{"compound": "GeSi3", "space_group": "P-4m2", "system": "substitutional N impurity at the Ge site", "method": "r²SCAN with HSE06 band edges", "ZPL energy for electron capture by the +1 charge state [eV]": 0.69, "relaxation energy for electron capture in charge state +1 [eV]": 0.45, "mean phonon energy ħω for electron capture at q = +1 [meV]": 14, "Huang–Rhys factor (lower bound) for electron capture in the +1 charge state": 32.7, "classical NMP barrier (e⁻ capture, initial charge state +1) [eV]": 0.03}
{"compound": "C16H11NOS2", "space_group": "P-1", "method": "HSE", "calculated lowest direct bandgap [eV]": 3.33, "calculated band gap in the presence of spin-orbit coupling [eV]": 3.33}
{"compound": "Y3Co2Sn4", "space_group": "P-6", "method": "HSE", "enthalpy of formation [eV atom⁻¹]": -0.48}
{"compound": "CrPt3", "space_group": "Pm-3m", "system": "on the lattice of CrAu3", "expt.": "unstrained CrPt3 (Pm-3m): ordered moment = 2.88 μB (for Cr, polarized neutron diffraction)", "method": "HSE", "DOS within ~0.2 eV of E_F [states/eV per atom]": 0.976, "near-E_F spin polarization [%]": 64.49, "largest atomic spin magnetic moment [Bohr magnetons]": 3.846}
{"compound": "NaSn2Sb2", "space_group": "R-3m", "method": "r²SCAN+rVV10", "intraband plasma frequency [eV]": 2.99, "rms Fermi velocity ⟨v_F²⟩^(1/2) [×10⁵ m/s]": 4.71, "ρλ [×10⁻¹⁶ Ω m²]": 28.3, "smallest intraband plasma frequency [eV]": 2.46, "maximum plasma frequency [eV]": 3.22, "ρλ product along the best axis [×10⁻¹⁶ Ω m²]": 26.0}
{"compound": "EuAgSeF", "space_group": "P4/nmm", "method": "r²SCAN", "Se 4p electron count per atom (filled states)": 4.8, "Se 4p-band center vs. E_F (occupied states) [eV]": -4.08, "F 2p electron count per atom (filled states)": 5.5, "F 2p-band center vs. E_F (occupied states) [eV]": -7.28}
{"compound": "Fe2Ru3Ir7", "space_group": "Fmmm", "method": "r²SCAN", "Fe 3d electron count per atom (filled states)": 6.5, "Fe 3d-band center vs. E_F (occupied states) [eV]": -3.48, "Ru 4d electron count per atom (filled states)": 7.2, "Ru 4d-band center vs. E_F (occupied states) [eV]": -3.12, "Ir 5d electron count per atom (filled states)": 7.9, "Ir 5d-band center vs. E_F (occupied states) [eV]": -3.72}
{"compound": "Ti2VO6", "space_group": "P4_2/mnm", "system": "(100) facet, terminated by 3 O, with Ti2V beneath, from the bulk band edges", "method": "r²SCAN+U", "conduction band minimum below the vacuum level [eV]": 5.59}